Computed values

the hafnium titanium niobium nitride Hf₂Ti₂NbN₅ [R-3m] was studied in PBEsol, where its elastic constant C33 equals 464.7 GPa, its elastic constant C44 equals 215.8 GPa, its Poisson's ratio (Hill average) equals 0.254, its longitudinal speed of sound in a polycrystal equals 7.250 km/s, its transverse speed of sound in a polycrystal equals 4.165 km/s and its elastic Debye temperature equals 630.5 K.
Within r2SCAN, the yttrium copper phosphide YCu₃P₂ [P-3m1] is found to have an elastic constant C33 of 169.3 GPa, an elastic constant C44 of 32.94 GPa, a Poisson's ratio (Hill average) of 0.391, a longitudinal speed of sound in a polycrystal of 5.029 km/s, a transverse speed of sound in a polycrystal of 2.127 km/s and an elastic Debye temperature of 291.1 K.
the zirconium nitride Zr₃N [R-3c] was studied in PBEsol, where its elastic constant C33 equals 234.8 GPa, its elastic constant C44 equals 75.00 GPa, its Poisson's ratio (Hill average) equals 0.290, its longitudinal speed of sound in a polycrystal equals 5.887 km/s, its transverse speed of sound in a polycrystal equals 3.200 km/s and its elastic Debye temperature equals 408.1 K.
SrPd₂SiAs [I4mm] was studied in PBEsol, where its elastic constant C33 equals 160.9 GPa, its elastic constant C44 equals 52.74 GPa, its Poisson's ratio (Hill average) equals 0.311, its longitudinal speed of sound in a polycrystal equals 4.717 km/s, its transverse speed of sound in a polycrystal equals 2.471 km/s and its elastic Debye temperature equals 310.9 K.
β-silver iodide [P6₃mc] was studied in PBE, where its elastic constant C33 equals 39.1 GPa, its elastic constant C44 equals 5.2 GPa and its elastic constant C66 equals 5.8 GPa. When it is measured, the C33 is 35.4 GPa (wurtzite, 298 K), the C44 is 3.73 GPa (295 K) and the C66 is 3.99 GPa (wurtzite, 298 K).
the sodium indium chloride Na₃InCl₆ [R-3] was studied in WC, where its elastic constant C33 equals 35.33 GPa, its elastic constant C44 equals 10.88 GPa, its Poisson's ratio (Hill average) equals 0.297, its longitudinal speed of sound in a polycrystal equals 3.633 km/s, its transverse speed of sound in a polycrystal equals 1.952 km/s and its elastic Debye temperature equals 219.2 K.
Within PBEsol, intermetallic Rh₂NiGa₃ [P4/mmm] is found to have an elastic constant C33 of 213.2 GPa, an elastic constant C44 of 84.35 GPa, a Poisson's ratio (Hill average) of 0.392, a longitudinal speed of sound in a polycrystal of 5.025 km/s, a transverse speed of sound in a polycrystal of 2.117 km/s and an elastic Debye temperature of 303.6 K.
the tantalum iridium germanide TaIrGe [P-42m] was studied in PBEsol, where its elastic constant C33 equals 275.2 GPa, its elastic constant C44 equals 76.39 GPa, its Poisson's ratio (Hill average) equals 0.337, its longitudinal speed of sound in a polycrystal equals 4.649 km/s, its transverse speed of sound in a polycrystal equals 2.307 km/s and its elastic Debye temperature equals 293.9 K.
intermetallic ZrW₂Mo₅ [I4/mmm] was studied in PBEsol, where its elastic constant C33 equals 443.3 GPa, its elastic constant C44 equals 94.22 GPa, its Poisson's ratio (Hill average) equals 0.311, its longitudinal speed of sound in a polycrystal equals 5.757 km/s, its transverse speed of sound in a polycrystal equals 3.014 km/s and its elastic Debye temperature equals 398.8 K.
Ta3Si [I-4] was studied in PBEsol, where its elastic constant C33 equals 379.5 GPa, its elastic constant C44 equals 85.99 GPa, its Poisson's ratio (Hill average) equals 0.321, its longitudinal speed of sound in a polycrystal equals 4.867 km/s, its transverse speed of sound in a polycrystal equals 2.501 km/s and its elastic Debye temperature equals 327.1 K.
Within PBEsol, intermetallic ScPt₂In [P6₃/mmc] is found to have an elastic constant C33 of 211.8 GPa, an elastic constant C44 of 26.99 GPa, a Poisson's ratio (Hill average) of 0.386, a longitudinal speed of sound in a polycrystal of 4.056 km/s, a transverse speed of sound in a polycrystal of 1.746 km/s and an elastic Debye temperature of 222.8 K.
Within PBE, hexagonal rhenium diboride [P6₃/mmc] is found to have an elastic constant C33 of 1020 GPa, an elastic constant C44 of 262 GPa and an elastic constant C66 of 240 GPa. When it is measured, the C33 is 1023 GPa (hexagonal ReB2 type, 295 K, resonant ultrasound spectroscopy), the C44 is 269 GPa (hexagonal ReB2 type, 295 K, resonant ultrasound spectroscopy) and the C66 is 241 GPa (hexagonal ReB2 type, 295 K, resonant ultrasound spectroscopy).